Sc2Zn3Ge (space group Fmmm) / r2SCAN / d ln M/d ln V: 0.45 / hydrostatic bulk modulus: 89.2 GPa
FeB-type titanium monosilicide, (001) biaxial strain, ε = +1% / r2SCAN / unit cell dimension a: 6.569 Å / b-axis lattice constant: 3.671 Å / c lattice constant: 4.963 Å / ρ_calc: 4.215 g/cc / average nearest-neighbor distance ⟨d_NN⟩: 2.483 Å / shortest Si–neighbor distance in the first coordination shell: 2.403 Å; vs measured: TiSi (Pnma): a = 6.55, b = 3.64, c = 4.99 Å (published cell of synthetic TiSi, on the paper's own axes); unstrained TiSi (Pnma): density = 4.21 g/cm³ (X-ray)
Na3Sr2NbSe6 (space group C2/m) / r2SCAN+rVV10 / number of electrons in occupied 4d states per Nb atom: 3.7 / number of electrons in occupied 4p states per Se atom: 5.0 / occupied Se 4p band centre relative to the VBM: -1.64 eV
ilmenite-structured ZnTiO3(0001)/RuAl(110) interface / r2SCAN+rVV10 (remark: this method failed its lab check) / separation work: 1.37 J/m^2 / min(W_sep, 2γ_metal): 1.37 J/m^2 / wetting angle: 119 degrees
PdNiGa (space group P4/nmm, no. 129), Zn at the Ga position (Zn_Ga), 1 of 8 replaced / r2SCAN / density of states within about 0.4 eV of the Fermi energy: 0.612 states/eV per atom
BaZnOS (space group P3m1) / r2SCAN / electron effective mass in the ab plane: 0.22 m0 / electron effective mass along c: 0.66 m0
Y2PdGe(0 1 0) surface (space group P2_1/m, no. 11), 12.8-Å-thick slab / r2SCAN / average nearest-neighbor distance ⟨d_NN⟩: 2.804 Å / slab thickness d between the centres of the outermost atoms: 10.81 Å / min. internuclear distance: 2.760 Å
Zr4Ni3Al16 (space group P4/mmm, no. 123) / r2SCAN / real relative permittivity (n² − k²) at 633 nm: 1.4 / imaginary part of the dielectric function at 633 nm: 19
Sc5Si3/Ge(110) metal-semiconductor junction / r2SCAN / interfacial energy γ: -0.589 J/m^2
Th2B2C3 (space group Pnnm, no. 58), positive charge carriers (holes) / r2SCAN + SOC (remark: The undoped crystal's own electrons and holes change the coefficient by 10 μV/K or more up to 10²¹ per cm³ at 300 K, up to 10²¹ at 600 K and up to 10²¹ at 900 K, and the second set's often at heavier doping and lower temperature too. Those values, of which some even have their sign reversed, hang on the overlap, and on giving electrons and holes the same relaxation time. r2SCAN can close a real gap. HSE06 gives these bands no gap) / thermopower at 300 K for a doping level of 1e+18 cm⁻³: -18 μV/K / thermopower at 300 K for a doping level of 1e+19 cm⁻³: -18 μV/K / thermopower at 300 K for a doping level of 1e+20 cm⁻³: -19 μV/K / thermopower at 300 K for a doping level of 1e+21 cm⁻³: -13 μV/K
Zr2Ir3PtSi4 (space group P-4m2, no. 115) / r2SCAN / unscreened Drude plasma frequency ħω_p: 3.86 eV / minimum principal-axis bare plasma energy ħω_p,min: 3.22 eV / lowest-energy plasmon: 21.64 eV / solar absorptance at zero transmittance: 47 % / visible light transmission (VLT) through a 10 nm film: 26 % / spectral width of the indefinite-permittivity range: 0.00 eV
witherite (barium carbonate), S at the O position (S_O), 4c position, (x, y, z) = (0.09, 0.25, 0.6) / r2SCAN with HSE06 band edges (remark: further charges may be stable) / (+1/0) donor level above the valence band: 1.25 eV / (+1/0) donor level below the conduction band: 5.02 eV
La2Ru2GaSn (space group Cm, no. 8) / r2SCAN / density of states at the Fermi energy: 0.69 per eV per atom
SrMg2Au2Ga2 (space group R-3m, no. 166) / r2SCAN / Drude plasma frequency: 5.30 eV / RMS Fermi velocity: 7.58 ×10⁵ m/s / bulk resistivity × electron mean free path: 14.2 ×10⁻¹⁶ Ω m² / smallest principal plasma frequency: 3.94 eV / Drude plasma energy (maximum over directions): 5.86 eV / ρ × λ (best axis): 12.4 ×10⁻¹⁶ Ω m²
BaMg2Ge2 (space group I4/mmm, no. 139) / r2SCAN + SOC (remark: The undoped crystal's own electrons and holes change the coefficient by 10 μV/K or more up to 10²⁰ per cm³ at 300 K, up to 10²¹ at 600 K and up to 10²¹ at 900 K, and the second set's often at heavier doping and lower temperature too. Those values, of which some even have their sign reversed, hang on the overlap, and on giving electrons and holes the same relaxation time. r2SCAN can close a real gap. HSE06 gives these bands no gap) / intrinsic electron or hole concentration at 300 K: 4.3e+20 cm⁻³ / intrinsic electron or hole concentration at 600 K: 5e+20 cm⁻³ / intrinsic electron or hole concentration at 900 K: 6.2e+20 cm⁻³
Tl3VF6 (space group R-3m, no. 166) / r2SCAN+U and HSE06 / electronic dielectric constant: 2.91 / ionic permittivity: 14.9 / refraction index: 1.71 / birefringence: 0.045 / R (below E_g): 0.068 / electronic polarizability volume: 18.0 Å³ per formula unit
C9H7N7 (space group Pc) / r2SCAN+rVV10 / electron m* at 2° relative to the c axis: 1.7 m0 / effective mass of electrons along the crystallographic b axis: 3.9 m0 / conduction-band effective mass 2° off the bc-plane normal: 4.5 m0
chalcopyrite CGSe (space group I-42d, no. 122), Se on the Ga site (Se_Ga) / r2SCAN with HSE06 band edges / (+1/0) donor level above the valence band: 0.48 eV / (+1/0) donor level below the conduction band: 0.87 eV / (0/-1) acceptor level above the valence band: 0.85 eV / (0/-1) acceptor level below the conduction band: 0.50 eV
Ca4PNSe (space group Cmcm, no. 63), negative charge carriers (e⁻) / r2SCAN + SOC / thermopower at 300 K for a doping level of 1e+18 cm⁻³: -392 μV/K / thermopower at 300 K for a doping level of 1e+19 cm⁻³: -203 μV/K / thermopower at 300 K for a doping level of 1e+20 cm⁻³: -64 μV/K
Mg2LiInS4 (space group I-42m, no. 121) / PBEsol / theoretical min. direct gap: 2.652 eV
Zr4NbRu5 (space group P4/mmm, no. 123) / r2SCAN / magnetic moment: 0.02 μ_B/atom
Mn2Sn (space group P-62m, no. 189), spin-polarized, FM / vdW-DF-cx / density of states within about 0.2 eV of the Fermi energy: 0.869 states/eV per atom / spin polarisation near the Fermi level: -61.48 % / highest spin magnetic moment among all atomic sites: 3.163 μB
RbNd2CuS4 (space group Cmcm, no. 63) / r2SCAN / avg. Bader charge (Rb): 0.82 e / avg. Bader charge (Nd): 1.94 e / avg. Bader charge (Cu): 0.45 e / avg. Bader charge (S): -1.29 e
KFe(CO3)2 (space group R-3, no. 148) / r2SCAN+U / Curie-Weiss temperature θ_CW: -90 K